PBE predicts that ZrNbBSi [R3m, No. 160] has a volume of 15.7 Å³/atom. r2SCAN+rVV10 with independent particles and HSE06's gap, at 589 nm predicts that Cs<sub>2</sub>LiCoCl<sub>6</sub> [P-3m1, No. 164] (gap: HSE06, wavelength: 589, thickness: 500) has a refractive index at 589 nm, if that lies below the direct gap of 1.84 and a birefringence at 589 nm, if that lies below the direct gap of 0.001. r2SCAN+rVV10 predicts that ZrCoSn [P-62m, No. 189] has a net magnetic moment of 0.00 μB/atom. r2SCAN+rVV10 gives Re<sub>3</sub>S<sub>2</sub>Br<sub>5</sub> [R3, No. 146] an energy above competing phases of 12 meV/atom. r2SCAN+rVV10 predicts that Y<sub>2</sub>O<sub>2</sub>(CN<sub>2</sub>) [P-3m1, No. 164] has a density of 4.30 g/cm³, an energy above competing phases of -65 meV/atom and a cohesive energy of 6.97 eV/atom. HSE06 defect energies in mass-action equilibrium predicts that GaSe, doped with 10^17.7 cm⁻³ Cd, grown at 900 °C with anion share 1 has a log10 of the holes per cm³ of 16.21 and a log10 of the compensating charge per cm³ of 15.26. HSE06@PBE predicts that O3-NaRhO<sub>2</sub> [R-3m, No. 166] (biaxial ε<sub>∥</sub> = -3%, (0001) plane) has a computed band gap of 3.25 eV. As measured, unstrained NaRhO2 (R-3m) has a band gap of 1.8 eV (298 K, UV-vis diffuse reflectance). r2SCAN+U+rVV10 predicts that LiMnGe2O6 [Pmna] has a density of 4.52 g/cm³. MACE-MPA-0 (machine-learned potential) predicts that IrAgCu2 [I-4m2] has a lowest optical phonon at the zone centre (negative if imaginary) of 114.7 cm⁻¹. r2SCAN predicts that AgSO<sub>4</sub> [C2/c, No. 15] has a computed least direct gap of 0.54 eV. r2SCAN gives Sc<sub>2</sub>Zr<sub>2</sub>N<sub>2</sub>S<sub>3</sub> [R-3m, No. 166] a net magnetic moment of 0.00 μB/atom. PBEsol+U+V (U and V by linear response) gives Ca<sub>2</sub>Co<sub>3</sub>Fe<sub>2</sub>O<sub>10</sub> [C2, No. 5] (element: Fe) a largest moment of an atom by PBEsol+U+V of 3.86 μB. VASP (PBEsol) predicts that BAs, doped with 10^19.3 cm⁻³ Be, grown at 750 °C with anion share 1 and 10^−2 bar of hydrogen, annealed at 750 °C has a log10 of the holes per cm³ of 19.30, an acceptor level of 0.0454 eV and a supersaturation of -0.109 eV. r2SCAN gives CeAuGa [Imm2, No. 44] a net magnetic moment of 0.36 μB/atom. r2SCAN gives LaLuSe<sub>2</sub>S [P2<sub>1</sub>/m, No. 11] a net magnetic moment of 0.00 μB/atom. r2SCAN predicts that Sc<sub>5</sub>Si<sub>6</sub> [Cmmm, No. 65] has a volume of 17.8 Å³/atom.